Simulation summary

Compound  Space group  System  experimental value  Functional  Remark  Result
Mg-Ti-Rh-Ga compound MgTiRhGa  F-43m, #216  -  -  DFT (r2SCAN)  -  vibrational entropy at 50 K 8.0 J/(mol K); vibrational entropy at 100 K 32.8 J/(mol K); vibrational entropy at 200 K 80.4 J/(mol K); vibrational entropy at 298 K 115.2 J/(mol K); vibrational entropy at 600 K 181.6 J/(mol K); vibrational entropy at 1000 K 231.6 J/(mol K)
Ba24Zr3RuO31S  P4mm, #99  -  -  r2SCAN, quasi-harmonic to first order, at constant pressure, with the electrons' part, if any  -  constant-pressure heat capacity C_p at 300 K computed with the r2SCAN functional 1368 J/(mol K)
calcium cobalt germanide (Ca2CoGe2)  C2/m, #12  -  -  DFT (r2SCAN)  -  hull distance 77 meV per atom; E_coh 3.86 eV atom⁻¹; electronic DOS g(E_F) 0.34 per eV per atom; band value of the electronic specific heat coefficient 4.05 mJ/(mol K²); density 4.51 g/cc
Ba2CaLaSe4  P2/m  -  -  r2SCAN+rVV10  -  hull distance 39 meV per atom; E_coh 5.02 eV atom⁻¹; electronic DOS g(E_F) 0.27 per eV per atom; band value of the electronic specific heat coefficient 5.04 mJ/(mol K²); density 5.15 g/cc
calcium nickel rhodium phosphide (Ca2Ni3RhP4)  P-4m2, #115  -  -  DFT (r2SCAN)  -  hull distance 61 meV per atom; E_coh 4.62 eV atom⁻¹; electronic DOS g(E_F) 0.56 per eV per atom; band value of the electronic specific heat coefficient 13.2 mJ/(mol K²); density 5.45 g/cc
Ba2Sr6IrPd  Fm-3m  -  -  DFT (r2SCAN)  -  hull distance 58 meV per atom; E_coh 2.80 eV atom⁻¹; electronic DOS g(E_F) 0.66 per eV per atom; band value of the electronic specific heat coefficient 15.4 mJ/(mol K²); density 4.02 g/cc; formation energy per atom including spin-orbit coupling -0.183 eV atom⁻¹
non-crystalline Al0.63Sr0.21K0.16O1.235  -  -  -  r2SCAN+rVV10  a learned potential made the glass  vibrational entropy at 300 K 2.27 k_B per atom; ZPE 77.0 meV per atom
LaPd2SnAs  P4/nmm  -  -  DFT (r2SCAN)  -  hull distance 124 meV per atom; E_coh 4.58 eV atom⁻¹; electronic DOS g(E_F) 0.57 per eV per atom; band value of the electronic specific heat coefficient 6.75 mJ/(mol K²); density 8.44 g/cc; formation energy per atom including spin-orbit coupling -0.925 eV atom⁻¹
lanthanum copper germanide (La2CuGe2)  C2/m, #12  -  -  DFT (r2SCAN)  -  hull distance 46 meV per atom; E_coh 4.69 eV atom⁻¹; electronic DOS g(E_F) 0.23 per eV per atom; band value of the electronic specific heat coefficient 2.70 mJ/(mol K²); density 6.76 g/cc
magnesium iron hydride (Mg2FeH6)  Fm-3m, #225  -  linear thermal expansion coefficient = 19.5 10⁻⁶/K (powder, 295 K, high-temperature X-ray diffraction)  DFT (PBEsol)  -  lowest zone-center optical phonon frequency (negative if imaginary) 222.1 1/cm; average linear thermal expansion coefficient at 300 K 17.71 ppm/°C; Grüneisen coefficient at a temperature of 300 K 1.645; constant-pressure heat capacity at 300 K 107.55 J/(mol K); 298.15 K entropy 89.109 J/(mol K)
Er2SiO4S  Cmce, #64  -  -  DFT (r2SCAN)  -  vibrational entropy at 50 K 12.0 J/(mol K); vibrational entropy at 100 K 44.8 J/(mol K); vibrational entropy at 200 K 112.0 J/(mol K); vibrational entropy at 298 K 166.4 J/(mol K); vibrational entropy at 600 K 283.2 J/(mol K); vibrational entropy at 1000 K 379.2 J/(mol K)
Co-Pt-Ni-Al compound Co2Pt2NiAl  C2/m, #12  +3% [001] uniaxial strain, lateral dimensions fixed  -  PBEsol+DMFT  -  coefficient of the T-linear term in the electronic heat capacity 82.74 mJ/(mol K²)
V2Co5Ni  I4/mmm  -  -  PBEsol+DMFT  -  coefficient of the T-linear term in the electronic heat capacity 33.816 mJ/(mol K²)
calcium iron boride (CaFe2B2)  I4/mmm, #139  P = 2 GPa  -  PBEsol+DMFT  -  coefficient of the T-linear term in the electronic heat capacity 26.310 mJ/(mol K²)
titanium zinc silicide (TiZn2Si)  P4/mmm, #123  -1% equibiaxial strain in (001)  -  PBEsol+DMFT  -  coefficient of the T-linear term in the electronic heat capacity 3.188 mJ/(mol K²)
nickel copper arsenide (NiCuAs)  P4/nmm, #129  using the NiZnAs cell parameters  -  PBEsol+DMFT  -  coefficient of the T-linear term in the electronic heat capacity 5.577 mJ/(mol K²)
La2Ir3AuSi4  P-4m2  -  -  DFT (r2SCAN)  -  hull distance 71 meV per atom; E_coh 6.08 eV atom⁻¹; electronic DOS g(E_F) 0.48 per eV per atom; band value of the electronic specific heat coefficient 11.4 mJ/(mol K²); density 10.65 g/cc; formation energy per atom including spin-orbit coupling -0.950 eV atom⁻¹
Sr3Ir4Ga4  I-43m  -  -  DFT (r2SCAN)  -  vibrational entropy at 50 K 59 J/(mol K); vibrational entropy at 100 K 169 J/(mol K); vibrational entropy at 200 K 329 J/(mol K); vibrational entropy at 298 K 432 J/(mol K); vibrational entropy at 600 K 619 J/(mol K); vibrational entropy at 1000 K 759 J/(mol K)
La-Ni-Ir-Ga compound LaNiIrGa2  P4/nmm, #129  -  -  DFT (r2SCAN)  -  hull distance 2 meV per atom; E_coh 4.98 eV atom⁻¹; electronic DOS g(E_F) 0.49 per eV per atom; band value of the electronic specific heat coefficient 5.75 mJ/(mol K²); density 9.76 g/cc; formation energy per atom including spin-orbit coupling -0.697 eV atom⁻¹
CuBi alloyed with Ni at 6 of 12 Cu positions and Zn at 1 of 12 Bi positions  -  -  -  DFT (r2SCAN)  it fails the test of stability  relative formation volume -8.98 %; enthalpy of formation 0.0515 eV/atom; reaction energy for formation from competing phases 0.073 eV/atom
thallium barium neptunium telluride (Tl3Ba2NpTe6)  C2/m, #12  -  -  r2SCAN+rVV10  -  hull distance 92 meV per atom; E_coh 3.68 eV atom⁻¹; electronic DOS g(E_F) 0.52 per eV per atom; band value of the electronic specific heat coefficient 14.8 mJ/(mol K²); density 6.84 g/cc; formation energy per atom including spin-orbit coupling -1.026 eV atom⁻¹
BaIrSi3  I4mm  -  -  DFT (r2SCAN)  -  hull distance 66 meV per atom; E_coh 5.19 eV atom⁻¹; electronic DOS g(E_F) 0.34 per eV per atom; band value of the electronic specific heat coefficient 4.00 mJ/(mol K²); density 7.09 g/cc; formation energy per atom including spin-orbit coupling -0.553 eV atom⁻¹
scandium iron germanide (ScFeGe)  P-62m, #189  -  -  DFT (r2SCAN)  -  vibrational entropy at 50 K 5.7 J/(mol K); vibrational entropy at 100 K 24.9 J/(mol K); vibrational entropy at 200 K 62.7 J/(mol K); vibrational entropy at 298 K 89.4 J/(mol K); vibrational entropy at 600 K 139.8 J/(mol K); vibrational entropy at 1000 K 177.6 J/(mol K)
Ru-Al-Co compound Ru3AlCo3  R3m, #160  -3.6% [0001] uniaxial strain  -  PBEsol+DMFT  not the ground state  coefficient of the T-linear term in the electronic heat capacity 58.856 mJ/(mol K²)